Simulation summary

## Zr2PdGe2 [#12]
hybrid DFT (HSE06) results
calculated VBM–CBM gap: 0.00 eV

## SiO2 [#180], uniaxial strain ∥ [0001]: +2.4%, transverse dimensions constant
hybrid DFT (HSE06) results
calculated lowest direct band-gap energy E_dir: 7.520 eV
strain-induced change in total energy: 5.071 meV per atom
uniaxial stress (+ tensile, − compressive): 4.979 GPa
observed: unstrained SiO2 (P42/mnm): optical gap 8.75 eV (single crystal, 290 K, optical absorption threshold)

## LaRu2IrB2 [#65]
DFT (r2SCAN) results
unscreened plasma energy of the conduction electrons: 4.45 eV
smallest principal value of unscreened ħω_p: 3.65 eV
energy of the lowest plasmon mode: 13.66 eV
absorptance averaged over the solar spectrum in the opaque limit: 46 %
T_vis of a 10 nm film: 29 %
spectral width of the hyperbolic regime: 0.00 eV

## ZnSe, N-Li pair (N_Se–Li_Zn)
hybrid DFT (HSE06) results
remark: shallow levels aren't counted
lowest charge at which the defect is stable: -2 e

## Ca3Ti gate electrode on a-HfO2
DFT (r2SCAN) results
remark: a learned potential made the glass
work function of the separated electrode: 2.92 eV

## C24H16Cl2Cu2N2O2 [#2]
r2SCAN + spin-orbit coupling results
valence-band spin-splitting energy: 0.00 meV
valence-band spin-splitting coefficient α: 0.00 eV Å
conduction-band spin splitting Δ_c: 0.00 meV
conduction-band spin-splitting coefficient α: 0.00 eV Å

## HfTaW [#74]
DFT (r2SCAN) results
density of states at the Fermi level: 1.15 per eV per atom

## CsMnCl3 [Pm-3m]
PBE0 results
calculated VBM–CBM gap: 6.21 eV